Simulation summary

Q: What does r²SCAN+rVV10 give for the silver indium gallium sulfide Ag2InGaS4 (I-4)?
A: The phonon thermal conductivity κ_ph in the direction where it is highest, from the Boltzmann equation with r2SCAN at 300 K is 0.72 W/(m K).

Q: What does r2SCAN give for the radium neodymium beryllium oxide RaNd2BeO5 (I4/mcm) (temperature: 300)?
A: The phonon thermal conductivity κ_ph in the direction where it is highest, from the Boltzmann equation with r2SCAN at 300 K is 5.51 W/(m K), the direction-averaged phonon thermal conductivity of the isotopically pure crystal at 300 K from the Boltzmann transport equation with r2SCAN is 5.15 W/(m K), the fractional four-phonon contribution to the inverse lifetime of heat-carrying phonons at 300 K from Boltzmann transport theory at the r2SCAN level is 4.9 %, the r2SCAN BTE mean free path Λ_50 at 50% thermal conductivity accumulation at 300 K is 29.6 nm, the κ_ph,a (300 K, r2SCAN BTE) is 4.92 W/(m K) and the lattice contribution to the thermal conductivity along b at 300 K (Boltzmann transport, r2SCAN meta-GGA) is 4.92 W/(m K).

Task: estimate the r2SCAN result for AgCuHgSiTe4 (I-4) (temperature: 300).
Answer: phonon thermal conductivity κ_ph in the direction where it is highest, from the Boltzmann equation with r2SCAN at 300 K 0.96 W/(m K), direction-averaged phonon thermal conductivity of the isotopically pure crystal at 300 K from the Boltzmann transport equation with r2SCAN 0.96 W/(m K), fractional four-phonon contribution to the inverse lifetime of heat-carrying phonons at 300 K from Boltzmann transport theory at the r2SCAN level 24.1 %, r2SCAN BTE mean free path Λ_50 at 50% thermal conductivity accumulation at 300 K 77.3 nm, κ_ph,a (300 K, r2SCAN BTE) 0.95 W/(m K) and lattice contribution to the thermal conductivity along b at 300 K (Boltzmann transport, r2SCAN meta-GGA) 0.95 W/(m K)

Experiment gives BN (F-43m) a thermal conductivity of 7.4 W/(cm K) (zincblende).
Task: estimate the r2SCAN result for BN (F-43m) (temperature: 300).
Answer: phonon thermal conductivity κ_ph in the direction where it is highest, from the Boltzmann equation with r2SCAN at 300 K 849.73 W/(m K), direction-averaged phonon thermal conductivity of the isotopically pure crystal at 300 K from the Boltzmann transport equation with r2SCAN 1879.70 W/(m K), fractional four-phonon contribution to the inverse lifetime of heat-carrying phonons at 300 K from Boltzmann transport theory at the r2SCAN level 0.6 %, r2SCAN BTE mean free path Λ_50 at 50% thermal conductivity accumulation at 300 K 316.5 nm, κ_ph,a (300 K, r2SCAN BTE) 849.73 W/(m K) and lattice contribution to the thermal conductivity along b at 300 K (Boltzmann transport, r2SCAN meta-GGA) 849.73 W/(m K)

Task: estimate the r²SCAN+rVV10 result for chalcopyrite ZnGeP2 (I-42d).
Answer: phonon thermal conductivity κ_ph in the direction where it is highest, from the Boltzmann equation with r2SCAN at 300 K 44.03 W/(m K) and Δκ_L/κ_L from natural to isotopically pure composition (r2SCAN+vdW, 300 K) 9.52 %

Task: estimate the r2SCAN result for Au2SiO3 (Cmcm).
Answer: phonon thermal conductivity κ_ph in the direction where it is highest, from the Boltzmann equation with r2SCAN at 300 K 4.84 W/(m K)

Task: estimate the r2SCAN result for the thallium bromide TlBr3 (Cccm) (temperature: 300).
Answer: phonon thermal conductivity κ_ph in the direction where it is highest, from the Boltzmann equation with r2SCAN at 300 K 0.50 W/(m K), direction-averaged phonon thermal conductivity of the isotopically pure crystal at 300 K from the Boltzmann transport equation with r2SCAN 0.40 W/(m K), fractional four-phonon contribution to the inverse lifetime of heat-carrying phonons at 300 K from Boltzmann transport theory at the r2SCAN level 20.5 %, r2SCAN BTE mean free path Λ_50 at 50% thermal conductivity accumulation at 300 K 9.1 nm, κ_ph,a (300 K, r2SCAN BTE) 0.30 W/(m K) and lattice contribution to the thermal conductivity along b at 300 K (Boltzmann transport, r2SCAN meta-GGA) 0.41 W/(m K)

Q: What does r2SCAN give for the lithium tungsten nitride Li2WN2 (P6_3/mmc) (temperature: 300)?
A: The phonon thermal conductivity κ_ph in the direction where it is highest, from the Boltzmann equation with r2SCAN at 300 K is 81.11 W/(m K), the direction-averaged phonon thermal conductivity of the isotopically pure crystal at 300 K from the Boltzmann transport equation with r2SCAN is 61.53 W/(m K), the fractional four-phonon contribution to the inverse lifetime of heat-carrying phonons at 300 K from Boltzmann transport theory at the r2SCAN level is 3.7 %, the r2SCAN BTE mean free path Λ_50 at 50% thermal conductivity accumulation at 300 K is 111.2 nm, the κ_ph,a (300 K, r2SCAN BTE) is 81.11 W/(m K) and the lattice contribution to the thermal conductivity along b at 300 K (Boltzmann transport, r2SCAN meta-GGA) is 81.11 W/(m K).

In experiments on HfSiO4 (I41/amd), the thermal conductivity is 11 W/(m K) (polycrystal, 295 K).
Q: What does r2SCAN give for hafnon (HfSiO4) (temperature: 300)?
A: The phonon thermal conductivity κ_ph in the direction where it is highest, from the Boltzmann equation with r2SCAN at 300 K is 22.23 W/(m K), the direction-averaged phonon thermal conductivity of the isotopically pure crystal at 300 K from the Boltzmann transport equation with r2SCAN is 20.41 W/(m K), the fractional four-phonon contribution to the inverse lifetime of heat-carrying phonons at 300 K from Boltzmann transport theory at the r2SCAN level is 3.4 %, the r2SCAN BTE mean free path Λ_50 at 50% thermal conductivity accumulation at 300 K is 87.7 nm, the κ_ph,a (300 K, r2SCAN BTE) is 19.29 W/(m K) and the lattice contribution to the thermal conductivity along b at 300 K (Boltzmann transport, r2SCAN meta-GGA) is 19.29 W/(m K).

Task: estimate the r2SCAN result for GaAsO4 (P2_1/c).
Answer: phonon thermal conductivity κ_ph in the direction where it is highest, from the Boltzmann equation with r2SCAN at 300 K 29.38 W/(m K)